Calculated properties

formula & space group & case & functional & remark & result & expt. \\
\hline
TiVSi4 & P2/c & - & MACE-MPA-0 (machine-learned potential) & - & lowest optical phonon at the zone centre (negative if imaginary) 187.9 cm⁻¹ & - \\
vacancy-ordered double perovskite Cs₂WCl₆ & Fm-3m & - & GGA-PBEsol & - & lowest optical phonon at the zone centre (negative if imaginary) 50.48 cm⁻¹ & - \\
KAsS2 & R-3m & - & GGA-PBEsol & - & lowest optical phonon at the zone centre (negative if imaginary) 57.11 cm⁻¹ & - \\
cubic intermetallic RuPtAgGa & F-43m & keeping the RuPtAgAl lattice & r2SCAN meta-GGA & - & lowest optical phonon at the zone centre (negative if imaginary) 131.4 cm⁻¹; electron-phonon coupling constant λ 0.421; electrons' mean free path at 300 K 5.058 nm & - \\
rock-salt MgO & - & biaxially strained by -1% in the (110) plane & GGA-PBEsol & - & lowest optical phonon at the zone centre (negative if imaginary) 398.1 cm⁻¹ & - \\
tetragonal ZrWN (zirconium tungsten nitride) & P4/nmm & - & GGA-PBEsol & - & lowest optical phonon at the zone centre (negative if imaginary) 29.17 cm⁻¹ & - \\
cubic Ni₄TiPbO₈ (nickel titanium lead oxide) & F-43m & keeping the Ni₄TiGeO₈ lattice & MACE-MPA-0 (machine-learned potential) & - & lowest optical phonon at the zone centre (negative if imaginary) 124.9 cm⁻¹ & - \\
hexagonal TaW₂N₃ (tantalum tungsten nitride) & P-62m & - & GGA-PBEsol & - & lowest optical phonon at the zone centre (negative if imaginary) 115.5 cm⁻¹; resistivity from phonons at 300 K (in the basal plane) 21.20 μΩ cm; resistivity from phonons at 300 K (along c) 21.16 μΩ cm; electron-phonon coupling constant λ 0.838; electrons' mean free path at 300 K 3.872 nm & - \\
hexagonal Mo₃ReS₈ (molybdenum rhenium sulfide) & P-6m2 & - & GFN1-xTB (tight binding) & doubtful: it relaxed to a cell whose proportions differ from the given one's by over 8% & lowest optical phonon at the zone centre (negative if imaginary) 11.38 cm⁻¹ & - \\
trigonal AlBNP & P3m1 & - & PET-MAD-S 1.6+D3(BJ) (machine-learned potential) & - & lowest optical phonon at the zone centre (negative if imaginary) 196.7 cm⁻¹ & - \\
orthorhombic NbTi₃N₄ (niobium titanium nitride) & Cmmm & - & GFN1-xTB (tight binding) & - & lowest optical phonon at the zone centre (negative if imaginary) -64.27 cm⁻¹ & - \\
hexagonal WVN₂ (tungsten vanadium nitride) & P-6m2 & - & GGA-PBEsol & - & lowest optical phonon at the zone centre (negative if imaginary) 214.9 cm⁻¹; resistivity from phonons at 300 K (in the basal plane) 14.42 μΩ cm; resistivity from phonons at 300 K (along c) 11.05 μΩ cm; electron-phonon coupling constant λ 0.403; electrons' mean free path at 300 K 6.841 nm & - \\
rutile MgF₂ & P4₂/mnm & - & GGA-PBEsol & - & lowest optical phonon at the zone centre (negative if imaginary) 84.11 cm⁻¹; mean lattice thermal conductivity at 300 K 19.63 W/(m K); lattice thermal conductivity across the c axis at 300 K 16.27 W/(m K); lattice thermal conductivity along the c axis at 300 K 26.34 W/(m K); mean lattice thermal conductivity at 300 K with a single isotope of each element 19.91 W/(m K) & thermal conductivity = 14.65 W/(m K) (polycrystal, 329 K, hot-pressed), thermal conductivity = 21 W/(m K) (single crystal, in the basal plane), thermal conductivity = 21 W/(m K) (rutile, single crystal, along c, 300 K) \\
ScGaN2 & R-3m & - & GGA-PBEsol & - & lowest optical phonon at the zone centre (negative if imaginary) 134.7 cm⁻¹; mean lattice thermal conductivity at 300 K 10.52 W/(m K); lattice thermal conductivity across the c axis at 300 K 11.27 W/(m K); lattice thermal conductivity along the c axis at 300 K 9.018 W/(m K); mean lattice thermal conductivity at 300 K with a single isotope of each element 10.57 W/(m K) & - \\
hexagonal VTa₃N₄ (vanadium tantalum nitride) & P-6m2 & - & r2SCAN meta-GGA & - & lowest optical phonon at the zone centre (negative if imaginary) 105.1 cm⁻¹ & - \\
hexagonal ScAuC (scandium gold carbide) & P6₃mc & - & PET-OMat-S (machine-learned potential) & - & lowest optical phonon at the zone centre (negative if imaginary) 66.02 cm⁻¹ & - \\
tetragonal Ga₂AlBN₄ & P-42m & - & PET-OMat-S+D3(BJ) (machine-learned potential) & - & lowest optical phonon at the zone centre (negative if imaginary) 192.3 cm⁻¹ & - \\
orthorhombic YScAl₂O₆ (yttrium scandium aluminum oxide) & Imm2 & - & GGA-PBEsol & - & lowest optical phonon at the zone centre (negative if imaginary) -79.08 cm⁻¹; mean electronic relative permittivity 4.393; long-wavelength refractive index (mean over directions) 2.096 & - \\
tetragonal YC₂ & - & -3% [001] uniaxial strain & GGA-PBEsol & - & lowest optical phonon at the zone centre (negative if imaginary) 326.0 cm⁻¹ & - \\
trigonal Hf₂ZrCN₂ & P-3m1 & - & PET-OMat-S (machine-learned potential) & - & lowest optical phonon at the zone centre (negative if imaginary) 109.9 cm⁻¹ & - \\
orthorhombic intermetallic W₂IrPt & Pmm2 & - & r2SCAN meta-GGA & - & lowest optical phonon at the zone centre (negative if imaginary) 103.3 cm⁻¹ & - \\
orthorhombic KLaZr₂O₆ (potassium lanthanum zirconium oxide) & Pmm2 & - & SevenNet-0 (machine-learned potential) & - & lowest optical phonon at the zone centre (negative if imaginary) 40.71 cm⁻¹ & - \\
rhombohedral HfSiC₂ & R3m & - & GGA-PBE & - & lowest optical phonon at the zone centre (negative if imaginary) 134.4 cm⁻¹ & - \\
kotulskite (PdTe) & P63/mmc & at 3 GPa & r2SCAN meta-GGA & - & lowest optical phonon at the zone centre (negative if imaginary) 80.73 cm⁻¹; resistivity from phonons at 300 K (in the basal plane) 29.34 μΩ cm; resistivity from phonons at 300 K (along c) 18.84 μΩ cm; electrons' mean free path at 300 K 5.199 nm & PdTe (NiAs-type hexagonal, P63/mmc) at ambient pressure: resistivity = 61.7 μΩ cm (single crystal, 300 K, four-probe resistivity) \\